Crystal & Symmetry & System & experimental value & Method & Remark & Result \\
\hline
BaSr$_2$ & R-3m, No. 166 & - & - & r2SCAN meta-GGA & - & colour CIELAB (L*) 79; colour CIELAB (a*) -2; colour CIELAB (b*) -4; colour CIELAB (C*) 4 \\
MgSn3O4 & P4mm & at 1 GPa & - & revTPSS & - & mean electron effective mass 0.40 electron masses \\
amorphous P$_{11}$Se$_{62}$S$_{27}$ & - & - & - & r2SCAN+rVV10 & a learned potential made the glass; this method failed its lab check; its conductivities tend to be low & Allen-Feldman thermal conductivity (100 K) 0.117 W/(m K); Allen-Feldman thermal conductivity (150 K) 0.122 W/(m K); Allen-Feldman thermal conductivity (200 K) 0.124 W/(m K); Allen-Feldman thermal conductivity (250 K) 0.126 W/(m K); Allen-Feldman thermal conductivity (400 K) 0.127 W/(m K); Allen-Feldman thermal conductivity (500 K) 0.127 W/(m K) \\
CuGaI$_4$ & I-4, No. 82 & 2 GPa & CuGaI4 (I-4) at ambient pressure: volume = 35.91 Å³/atom (diffraction) & r2SCAN+SOC & - & volume 33.2 Å³ per atom \\
nickel(IV) oxide & Pnma, No. 62 & - & - & r2SCAN+U+rVV10 & - & shear modulus 100 GPa; Young's modulus 253 GPa \\
CaIrO3-type sodium magnesium trifluoride & - & - & - & r2SCAN meta-GGA & - & elastic constant (C44) 27.7 GPa; elastic constant (C55) 28.5 GPa; elastic constant (C66) 38.3 GPa \\
MoFe$_2$Ga$_4$ & I4/mmm, No. 139 & - & - & r2SCAN meta-GGA & - & density 7.48 g/cm³; energy above competing phases 91 meV/atom; cohesive energy 3.82 eV/atom; states at Fermi level 0.33 per eV per atom \\
NbRuCu$_4$ & F-43m, No. 216 & - & - & MACE-MPA-0 (machine-learned potential) & - & bulk modulus 193 GPa \\